First-principles data

DFT (LDA) predicts that galena (PbS) in Fm-3m (+1% biaxial strain in the (111) plane) has a lowest ω<sub>opt</sub>(Γ) (< 0 if imaginary) of 70.50 cm⁻¹. DFT-PBEsol predicts that the (11-20) surface of CdGaAsS in R3m (8.1 Å film) has a surface energy σ of 0.52 J m-2. PET-MAD-S 1.6 (machine-learned potential) predicts that orthorhombic IrSiTa in Pnma, no. 62 has a volume per atom of 14.6 Å3/atom. Experimentally, IrSiTa (Pnma) has a volume of 14.64 Å³/atom (diffraction). r2SCAN+rVV10 gives orthorhombic S<sub>2</sub>SnY<sub>4</sub> in Cmcm, no. 63 an Y 4d partial density of states at the Fermi level per eV per Y atom of 1.03, a Sn 5s partial density of states at the Fermi level per eV per Sn atom of 0.007, a Sn 5p partial density of states at the Fermi level per eV per Sn atom of 0.23 and a S 3p partial density of states at the Fermi level per eV per S atom of 0.080. r2SCAN with the gap of HSE06, with independent particles gives rhombohedral PSnTe<sub>3</sub> in R-3, no. 148 an extinction coefficient κ of the film at a wavelength of 365 nm of 3.17 and a refractive index n of the film at 365 nm of 3.35. DFT-r2SCAN predicts that monoclinic CuF<sub>6</sub>GaTl in C2, no. 5 has a m*<sub>h</sub> (7° off [10−1]) of 26 m_0. DFT-r2SCAN gives orthorhombic O<sub>6</sub>RbSe<sub>2</sub>Y in Pnma, no. 62 a principal component of the electric field gradient at the rubidium site of 4.19 ×10²¹ V/m², an EFG asymmetry parameter η at the Rb site of 0.12, an absolute value of eQV_zz/h at the rubidium nucleus of 13.5 MHz, a highest pure quadrupole resonance frequency of rubidium of 6.77 MHz, a principal component of the electric field gradient at the yttrium site of 1.28 ×10²¹ V/m² and an EFG asymmetry parameter η at the Y site of 0.18. r2SCAN+U+rVV10 predicts that ZnCr2F12 in P-1 has an electron m* at 13° relative to [111] of 8.5 m_0, an electron effective mass at 20° from the b axis of 11 m_0 and an electron m* at 21° relative to [1−1−1] of 20 m_0.